With linear response in PBEsol, we obtain for BeCu (space group Cmcm) an electron-phonon coupling strength of 0.32.
Calculations on RhHg2 (space group I4/mmm) with linear response in PBEsol yield an electron-phonon coupling strength of 0.24.
Calculations on ScPd5Al2 (space group I4/mmm) with linear response in PBEsol yield an electron-phonon coupling strength of 0.12.
Calculations on Pd2ZnSb (space group Fm-3m) with linear response in PBEsol yield an electron-phonon coupling strength of 0.73.
With linear response in PBEsol, we obtain for RhBa$_{2}$H$_{4}$ (space group I4/mmm) an electron-phonon coupling strength of 0.24.
Calculations on NaCl-type ThN with linear response in PBEsol yield an electron-phonon coupling strength of 0.46.
In the lab, SnPd2Sc (Fm-3m) shows an electron–phonon coupling constant of 0.52 (polycrystal, by McMillan's formula, inverted McMillan formula from Tc and the Debye temperature). Calculations on Heusler SnPd$_{2}$Sc with linear response in PBEsol yield an electron-phonon coupling strength of 0.74.
With linear response in PBEsol, we obtain for AuRa (space group Fm-3m) an electron-phonon coupling strength of 0.27.
Calculations on Sn$_{2}$AsI$_{2}$ (space group P-3m1) with linear response in PBEsol yield an electron-phonon coupling strength of 0.95.
Calculations on Ti$_{2}$Hf$_{3}$ScC (space group R3m) with linear response in PBEsol yield an electron-phonon coupling strength of 0.43.
With linear response in PBEsol, we obtain for BiCdHf (space group P4/nmm) an electron-phonon coupling strength of 0.20.
With linear response in PBEsol, we obtain for Pb$_{2}$AuPd (space group P-3m1) an electron-phonon coupling strength of 0.58.
Calculations on CdAgSb (space group F-43m) with linear response in PBEsol yield an electron-phonon coupling strength of 0.65.
With linear response in PBEsol, we obtain for GaIr$_{4}$Ge$_{3}$ (space group Pm) an electron-phonon coupling strength of 0.57.
With linear response in r2SCAN, we obtain for Nb$_{4}$ZrBa$_{2}$O$_{9}$ (space group P4/mmm) an electron-phonon coupling strength of 0.23.
With linear response in PBEsol, we obtain for Co$_{2}$MoNb$_{2}$Ta (space group Fmm2) an electron-phonon coupling strength of 0.51.
Calculations on Cu3BeP2 (space group P-4m2) with linear response in r2SCAN yield an electron-phonon coupling strength of 0.42.
With linear response in PBEsol, we obtain for Zr$_{4}$CN$_{3}$ (space group P4/mmm) an electron-phonon coupling strength of 0.61.
With linear response in PBEsol, we obtain for PbIn$_{4}$AgNa (space group P4/mmm) an electron-phonon coupling strength of 0.99.
With linear response in PBEsol, we obtain for Pd$_{4}$NiLa$_{3}$ (space group P-6) an electron-phonon coupling strength of 0.30.
With linear response in r2SCAN, we obtain for TiCu2Zn (space group Fm-3m) an electron-phonon coupling strength of 0.24.
Calculations on TlCuTh (space group P6$_{3}$mc) with linear response in PBEsol yield an electron-phonon coupling strength of 0.30.
With linear response in PBEsol, we obtain for B2 CuSc (space group Pm-3m) an electron-phonon coupling strength of 0.46.
Calculations on ReZr$_{6}$Te$_{2}$ (space group P-62m) with linear response in PBEsol yield an electron-phonon coupling strength of 0.86.
Calculations on Mo$_{2}$H$_{3}$ (space group P-3m1) with linear response in PBEsol yield an electron-phonon coupling strength of 0.40.
Calculations on DyPd2Ga3 (space group P6/mmm) with linear response in r2SCAN yield an electron-phonon coupling strength of 0.59.
Calculations on ZrLuGe (space group I4/mmm) with linear response in PBEsol yield an electron-phonon coupling strength of 0.63.
With linear response in PBEsol, we obtain for Ga$_{2}$PdLi (space group Fm-3m) an electron-phonon coupling strength of 0.43.
With linear response in PBEsol, we obtain for rock-salt LuS an electron-phonon coupling strength of 0.69.
With linear response in PBEsol, we obtain for GaSc$_{3}$O (space group Pm-3m) an electron-phonon coupling strength of 0.31.
With linear response in PBEsol, we obtain for LuSi (space group Cmcm) an electron-phonon coupling strength of 0.26.
Calculations on GaTi$_{4}$N$_{2}$H (space group P3m1) with linear response in PBEsol yield an electron-phonon coupling strength of 0.30.